r²SCAN+rVV10 predicts that cubic ordered Mg0.75Zn0.25Se (P-43m, cubic) has a hydrogenic donor ionization energy E_D of 55.4 meV, an orbit radius of a donor electron in the hydrogenic model of 17.9 Å and an effective static dielectric constant seen by a point charge of 7.3.

r²SCAN+rVV10 shifted to the HSE06 gap gives orthorhombic CsCdAuTe2 (Cmme, orthorhombic) a refractive index extrapolated to infinite wavelength of 2.50, an electronic dielectric constant of 6.27, an index of refraction at 589 nm of 2.73, a Δn(λ → ∞) of 0.125, a birefringence at 589 nm of 0.144 and an E_onset (direct absorption, α = 1/μm) of 2.89 eV.

DFT-r2SCAN gives orthorhombic Ti2IrPt (Cmmm, orthorhombic) a heat of formation of -0.94 eV atom⁻¹.

DFT-r2SCAN gives tetragonal Fe3Cu2Au3 (P4/mmm, tetragonal) a bulk modulus K of 160 GPa.

DFT-r2SCAN gives rhombohedral BeZn3Te4 (R3m, rhombohedral) a static relative permittivity of 9.9.

DFT-r2SCAN predicts that AgTeO4 (P21/c) has a bulk modulus K of 125 GPa.

DFT-r2SCAN predicts that MgIr3 (Cmmm) has an imaginary part of the interband dielectric function at 3 eV of 11 and an imaginary part of the interband dielectric function at 5 eV of 6.9.

DFT-r2SCAN predicts that ZrAu6Zn (C2/m) has a 46 component of the elastic stiffness tensor in Voigt notation of -5.1 GPa.

DFT-PBEsol gives tetragonal Mo5Ni4 (I4/mmm, tetragonal) (uniaxially strained by -2% along [110]) a volume per atom of 13.0 Å^3/atom.

DFT-PBEsol predicts that cubic ZrPd2Cd (Fm-3m, cubic) has an elastic stiffness constant C44 of 66.68 GPa, a Poisson's ratio (Voigt–Reuss–Hill average) of 0.392, an isotropic aggregate V_P of 4.479 km/s, a transverse elastic wave velocity in the polycrystal of 1.889 km/s and a Debye temperature from elastic constants of 246.3 K.

DFT-PBEsol predicts that cubic TiCoBi (F-43m, cubic) has a shear modulus of 60 GPa and a modulus of elasticity in tension of 158 GPa.

r²SCAN+rVV10 gives cubic antiperovskite Sr3SnO a bulk modulus K of 51 GPa.

r²SCAN+SOC predicts that orthorhombic Yb2CdSb2 (Cmc21, orthorhombic) (remark: The undoped crystal's own electrons and holes change the coefficient by 10 μV/K or more up to 10²¹ per cm³ at 300 K, up to 10²¹ at 600 K and up to 10²¹ at 900 K, and the second set's often at heavier doping and lower temperature too. Those values, of which some even have their sign reversed, hang on the overlap, and on giving electrons and holes the same relaxation time. r2SCAN can close a real gap. HSE06 gives these bands no gap; The holes are so heavy that they may hop rather than move in bands, which the calculation assumes) has a conductivity-to-relaxation-time ratio (undoped, a direction, 300 K) of 41 ×10¹⁸ per Ω m s, a conductivity-to-relaxation-time ratio (undoped, a direction, 600 K) of 80 ×10¹⁸ per Ω m s, a conductivity-to-relaxation-time ratio (undoped, a direction, 900 K) of 100 ×10¹⁸ per Ω m s, a σ_bb/τ at zero doping and T = 300 K of 7.0 ×10¹⁸ per Ω m s, a σ_bb/τ at zero doping and T = 600 K of 9.3 ×10¹⁸ per Ω m s and a σ_bb/τ at zero doping and T = 900 K of 19 ×10¹⁸ per Ω m s.

r²SCAN shifted to the HSE06 gap+SOC gives monoclinic BiGa2AlSe6 (C2/c, monoclinic) a calculated absorption onset relative to the band gap of 0.09 eV, an E_onset (direct absorption, α = 10/μm) of 2.27 eV, an optical absorption coefficient for vertical transitions at a wavelength of 589 nm of 4.1 per μm and an ideal PCE at 0.5 μm absorber thickness (direct transitions only) of 20.9 %.

DFT-HSE06 gives monoclinic CsPO2S (P21/c, monoclinic) a calculated lowest direct bandgap of 5.58 eV and a bandgap calculated with spin–orbit coupling (SOC) of 5.58 eV.

r²SCAN+rVV10 with HSE06 band edges gives In(101)/Zr-terminated SrZrO3(010) a φ_Bn of 1.52 eV.

DFT-PBEsol gives CoNi3Pd2 (P3m1) (on the lattice of CoNi3Cu2) a lowest zone-center optical phonon frequency (negative if imaginary) of 71.13 cm⁻¹.

DFT-r2SCAN predicts that Ag2Au4Ga (C2/m) has a DOS at E_F of 0.27 per eV per atom.

DFT-r2SCAN predicts that tetragonal Ba4ZnIn3 (P4/mmm, tetragonal) has an occupation n_5p per Ba atom of 6.0, an E_F-referenced center of mass of the occupied Ba 5p partial DOS of -14.07 eV, an occupation n_3d per Zn atom of 10, an E_F-referenced center of mass of the occupied Zn 3d partial DOS of -7.24 eV, an occupation n_5s per In atom of 1.7 and an E_F-referenced center of mass of the occupied In 5s partial DOS of -4.99 eV.

r²SCAN with HSE06 band edges predicts that a phosphorus vacancy (V_P) in tetragonal Zn2GeSiP4 (I-4, tetragonal) has a luminescence band width at 300 K for capture of an electron by the defect with charge +1 of 0.26 eV.

r²SCAN+rVV10 gives a-SiB1.125C9.75N0.625 (3.133 g/cm3) (remark: a learned potential made the glass) a modulus of elasticity in tension of 556.926 GPa, an average CN of 3.803, an average bond length d_avg of 1.601 Å, a formation energy per atom of 0.466 eV atom⁻¹ and a p of 11.364 GPa.

HSE06+SOC predicts that free carriers (electrons) in rhombohedral Rb6OBr4 (R-3c, rhombohedral) has a thermoelectric power (TEP) at 600 K with doping of 1e+18 per cubic centimetre of -460 μV/K, a thermoelectric power (TEP) at 600 K with doping of 1e+19 per cubic centimetre of -266 μV/K and a thermoelectric power (TEP) at 600 K with doping of 1e+20 per cubic centimetre of -101 μV/K.

DFT-r2SCAN predicts that Hf10CuSb5 (I422) has a bandgap calculated with spin–orbit coupling (SOC) of 0.00 eV.

r²SCAN+rVV10 gives the TiB2(10-12) (P6/mmm)/NiSb(10-11) (P63/mmc) interface a W_sep of 3.88 J/m², a shortest nearest-neighbor distance across the interface of 2.00 Å and a contact potential of -1.02 eV.

r²SCAN+rVV10 predicts that monoclinic disilver carbonate (C2/c, monoclinic) has a volume per atom of 12.3 Å^3/atom. Measurements on Ag2CO3 (P21/m) find a volume of 12.57 Å³/atom (diffraction).

r²SCAN+rVV10 predicts that monoclinic LuMoO4 (P2/c, monoclinic) has a bulk modulus K of 185 GPa.

r²SCAN+rVV10 gives monoclinic HfNb2Se6 (C2/m, monoclinic) a PDOS(E_F) of hafnium 5d orbitals per eV per atom of Hf of 0.11, a PDOS(E_F) of niobium 4d orbitals per eV per atom of Nb of 0.81 and a PDOS(E_F) of selenium 4p orbitals per eV per atom of Se of 0.14.

r²SCAN+rVV10 predicts that the (100) surface of Ag2Te2Se (R-3m) has an E_surf of 0.44 J/m².

DFT-r2SCAN predicts that a (1 0 0)-oriented orthorhombic Sc5Te3 surface (Pnma, orthorhombic) has an E_surf of 0.82 J/m².

r²SCAN+rVV10 shifted to the HSE06 gap gives orthorhombic C10H10Br2CdN2 (Pnnm, orthorhombic) a refractive index extrapolated to infinite wavelength of 1.78, an electronic dielectric constant of 3.18, an index of refraction at 589 nm of 1.83, a Δn(λ → ∞) of 0.241, a birefringence at 589 nm of 0.267 and a constringence of 27.

DFT-r2SCAN gives orthorhombic Ba5TaN4F2 (Amm2, orthorhombic) a V_zz at the Ta nucleus of 0.59 ×10²¹ V/m², a (V_xx − V_yy)/V_zz at the Ta site of 0.82, a magnitude of C_Q(Ta) of 45.0 MHz, a highest nuclear quadrupole resonance frequency of tantalum of 8.95 MHz, a V_zz at the F nucleus of -1.55 ×10²¹ V/m² and a (V_xx − V_yy)/V_zz at the F site of 0.38.

PBEsol+SOC predicts that trigonal InAl5P2As4 (P3m1, trigonal) (-0.5% equibiaxial strain in (0001)) has a m_h* (harmonic average over directions) of 0.240 m_0.